Laboratory data

formula, source, cell volume [Å³]
"Bi2O3 (Pn-3m, Z = 2, diffraction)", experimental, 169
"YbMnSb2 (tetragonal layered pnictide, P4/nmm, 8 atoms per cell, single crystal, diffraction)", experimental, 202
"MnInCu2 (Fm-3m, Z = 4, diffraction)", experimental, 240
"Ca5(PO4)3F (fluorapatite, P63/m, 42 atoms per cell)", experimental, 525
"Tm (hcp, P63/mmc, 2 atoms per cell, 298 K)", experimental, 60
"Bi2Te3 (trigonal, layered, R-3m, hexagonal axes, Z = 3)", experimental, 504
"UP2O7 (Pna21, Z = 8, diffraction)", experimental, 1040
"MgSeO3(H2O)6 (Mg(H2O)6SO3 type, R3, hexagonal axes, Z = 3)", experimental, 620
"ZrSiO4 (I41/amd, Z = 4, diffraction)", experimental, 262
"MnGa2O4 (spinel, Fd-3m, Z = 8)", experimental, 606
"Sr3Fe2(ClO2)2 (I4/mmm, Z = 2)", experimental, 364
"BaPd2 (MgCu2 type, Fd-3m, Z = 8)", experimental, 500
"MoSi2 (α, tetragonal, I4/mmm, 6 atoms per cell)", experimental, 80
"C11H9NO2 (P-1, Z = 2, 150 K, diffraction)", experimental, 451
"ZnIn2Se4 (I-4, 14 atoms per cell, diffraction)", experimental, 372
"Nd2NiO4 (Cmce, Z = 4, diffraction)", experimental, 365